Crystal & Space group & Theory & C$_v$(50 K) [J/(mol K)] & C$_v$(100 K) [J/(mol K)] & C$_v$(200 K) [J/(mol K)] & C$_v$(298 K) [J/(mol K)] & C$_v$(600 K) [J/(mol K)] & C$_v$(1000 K) [J/(mol K)] & experimental value \\
\hline
Sm2SCl4 & C2/c & r2SCAN & 56.7 & 114.1 & 154.0 & 164.5 & 172.2 & 173.6 & - \\
LaCrSeO$_6$ & P-31c, trigonal & r²SCAN+U & 24.3 & 59.4 & 123.3 & 162.9 & 205.2 & 216.9 & - \\
ZnMnGa$_4$Se$_8$ & P-4, tetragonal & r²SCAN+rVV10 & 115 & 225 & 307 & 329 & 344 & 347 & - \\
Na6CdO4 & P42/nmc & r2SCAN & 40 & 120 & 209 & 241 & 265 & 271 & - \\
BeGeAs2 & I-42d & r2SCAN & 19.2 & 45.2 & 73.2 & 84.8 & 95.6 & 98.0 & - \\
Ba$_2$Ru$_3$O$_{10}$ & C2/m, monoclinic & r2SCAN & 56 & 130 & 236 & 291 & 348 & 364 & - \\
orthorhombic MnCoSi & - & r2SCAN & 8.4 & 30.6 & 55.5 & 64.8 & 72.0 & 73.8 & - \\
KLiTiSe$_3$ & C2/c, monoclinic & r²SCAN+rVV10 & 55.8 & 98.4 & 130.2 & 139.8 & 147.0 & 148.8 & - \\
alpha-ThC$_2$ & C2/c, monoclinic & r2SCAN & 14.7 & 27.3 & 46.2 & 55.8 & 66.6 & 71.1 & heat capacity 56.7 J/(mol K) (α, 298 K) \\
Rb2LiGaF6 & R-3m & r2SCAN & 56 & 121 & 190 & 218 & 241 & 246 & - \\
ordered PbZr$_{0.75}$Ti$_{0.25}$O$_3$ & P1, triclinic & r2SCAN & 27.5 & 54.5 & 88.0 & 103.5 & 118.5 & 122.5 & - \\
TiFeRhGa & F-43m, cubic & r2SCAN & 13.2 & 49.6 & 82.0 & 91.2 & 97.6 & 98.8 & - \\
HfTi$_2$S$_6$ & P-31m, trigonal & r²SCAN+rVV10 & 41.4 & 105.3 & 176.4 & 200.7 & 217.8 & 222.3 & - \\
Ni(O$_2$)$_2$F$_2$ & Pca2$_1$, orthorhombic & r²SCAN+rVV10 & 42.0 & 83.3 & 123.9 & 140.7 & 158.9 & 167.3 & - \\
Nb3Sb & Pm-3n & r2SCAN & 22.4 & 61.6 & 87.6 & 94.0 & 98.4 & 99.2 & Nb0.75Sb0.25 (alloy, Pm-3n): heat capacity 24.45 J/(mol K) (300 K, heat-pulse calorimetry) \\
RbFeCl3 & C2/c & r²SCAN+U & 54.5 & 90.5 & 113.5 & 119.5 & 123.5 & 124.0 & - \\
NiSiF6 & No. 148 & r²SCAN+U & 18.4 & 56.8 & 115.2 & 148.0 & 183.2 & 193.6 & - \\
LiH$_3$As$_2$O$_7$ & C2/m, monoclinic & r2SCAN & 25 & 66 & 142 & 191 & 259 & 287 & - \\
Co$_2$N & Pnnm, orthorhombic & r2SCAN & 10.5 & 30.3 & 51.6 & 61.5 & 70.8 & 73.5 & - \\
Fe2CeSi2 & I4/mmm & r2SCAN & 23.0 & 62.0 & 99.5 & 112.0 & 121.5 & 123.5 & - \\
BaHo2O4 & Pnma & r2SCAN & 32.9 & 74.9 & 126.0 & 148.4 & 167.3 & 171.5 & - \\
Gd$_4$Zr$_3$O$_{12}$ & P-1, triclinic & r2SCAN & 59 & 158 & 306 & 378 & 445 & 464 & - \\
CH8BeF4LiNO & P21/c, No. 14 & r²SCAN+rVV10 & 44 & 99 & 162 & 204 & 282 & 335 & - \\
BaAg$_2$SiSe$_4$ & I222, orthorhombic & r²SCAN+rVV10 & 94.4 & 144.0 & 176.8 & 188.0 & 196.8 & 198.4 & - \\